DFT results

ThCr2Si2-type Co2S2Tl (space group I4/mmm) by r²SCAN => compression modulus 54 GPa
F8H2Na2Sn (space group C2/m) by r²SCAN => m*h,b 3.7 mₑ, [101] hole mass 18 mₑ, hole effective mass at 17° from [10−1] 48 mₑ
CaAg2GaF8 (space group P2/m) by r²SCAN => electric field gradient Vzz at Ga -2.47 ×10²¹ V/m², gallium electric field gradient (EFG) asymmetry parameter 0.58, magnitude of the Ga quadrupole coupling constant 10.2 MHz, highest NQR transition frequency for Ga 5.39 MHz
MgPb2Sn2S5 (space group R3m) by MACE-MPA-0 (machine-learned potential) => compression modulus 55 GPa
Au4NbZn3 (space group P4/mmm) by r²SCAN => elastic stiffness C11 176 GPa, elastic stiffness C12 133 GPa, elastic stiffness C13 137 GPa, elastic stiffness C33 164 GPa, elastic stiffness C44 61.3 GPa, elastic stiffness C66 48.8 GPa
PRbSe6 (space group Pca21) by vdW-DF-cx => lattice parameter a 11.782 Å, unit-cell parameter b 6.761 Å, c-axis length 11.175 Å; vs measured: a = 11.776, b = 6.858, c = 11.46 Å (293 K, diffraction, on the paper's own axes)
Cmcm NbB(010) on R-3m KDyS2(10-14) by r²SCAN+rVV10 (remark: this method failed a lab check: work of separation) => interfacial work of separation 1.41 J m⁻²
Mn3O16Sn3Te2 (space group Cm) by r²SCAN+U => B/G 2.19, longitudinal speed of sound 5.72 km s⁻¹, shear-wave speed cs 3.05 km s⁻¹, Debye velocity 3.40 km s⁻¹, θD 433 K, minimal lattice thermal conductivity (k_min) 1.2 W/(m·K)
AgGaTe2 (space group I-42d), (110)-oriented surface by r²SCAN => E_vac − E_VBM 5.39 eV
TaRhPtZn (space group I-4m2) by r²SCAN => modulus of rigidity (G) 86.0 GPa, Young's modulus (Y) 231 GPa, ν 0.34, mass density 15.2 g/cc, bulk modulus 241 GPa, elastic anisotropy (universal index) 1.7
NiPt2Rh (space group Cmmm) by r²SCAN => unscreened Drude plasma energy 7.43 eV, minimum principal-axis bare plasma energy ħω_p,min 6.85 eV, −ε1/ε2 at 633 nm 0.93, total solar absorptance of an opaque surface 22 %, fraction of daylight transmitted by a 10-nm-thick film 16 %, width of the hyperbolic region 0.00 eV
Li2ZnSnSe4 (space group Pc), Cu on Zn's site, in the growth that favours it most by r²SCAN with HSE06 band edges => formation energy with the Fermi level at midgap 0.28 eV
La4O9Sr3 (space group R3) by SevenNet-0 (machine-learned potential) => E_f -3.13 eV per atom
Ag2CoF6 (space group P42/mnm) by r²SCAN => average spin moment ms per Co site including the moments it induces 2.99 Bohr magnetons
Al2Ba3Ge4 (space group C2/m) by HSE06 => calculated bandgap 0.00 eV
MnPS3 (space group P-31m) by r²SCAN+rVV10 => one-dimensional r.m.s. amplitude of vibration of manganese atoms at 298 K 0.123 Å, one-dimensional r.m.s. amplitude of vibration of phosphorus atoms at 298 K 0.095 Å, one-dimensional r.m.s. amplitude of vibration of sulfur atoms at 298 K 0.108 Å
BiS4Sc6 (space group Cmcm), (001)-oriented surface, Sc-terminated, with S beneath by r²SCAN => electron work function 3.03 eV
AuPd4 (space group Immm) by HSE06 (remark: doubtful: it includes the strain energy of another functional's geometry) => E_f -0.04 eV per atom
Ca5N5Np (space group C2/m) by HSE06 => calculated bandgap 1.73 eV
Al2As2Ga3Sb3 (space group I-4m2), Zn-for-Ga substitution (next to 4 Sb), sublattice concentration 1/9 by SOGGA => calculated highest occupied to lowest unoccupied eigenvalue gap 0.000 eV
SrGeO2S (space group Cmcm) by r²SCAN => magnitude of the Ge quadrupole coupling constant 13.0 MHz, highest NQR transition frequency for Ge 2.13 MHz, electric field gradient Vzz at O -7.73 ×10²¹ V/m², oxygen electric field gradient (EFG) asymmetry parameter 0.74, magnitude of the O quadrupole coupling constant 4.78 MHz, highest NQR transition frequency for O 1.32 MHz
Al2Mn2Si4W (space group I4/mmm) by r²SCAN => mass density 6.78 g/cc, decomposition energy (negative if stable) 40 meV atom⁻¹, cohesive energy Ec 4.75 eV per atom, electronic DOS g(EF) 0.13 per eV per atom
NiS8V5 (space group F-43m) by r²SCAN => E_f -1.09 eV per atom
karrooite (MgTi2O5) (space group Cmcm) by r²SCAN => electric field gradient Vzz at Mg -0.097 ×10²¹ V/m², magnesium electric field gradient (EFG) asymmetry parameter 0.98, magnitude of the Mg quadrupole coupling constant 0.467 MHz, highest NQR transition frequency for Mg 0.124 MHz, electric field gradient Vzz at Ti 1.72 ×10²¹ V/m², titanium electric field gradient (EFG) asymmetry parameter 0.17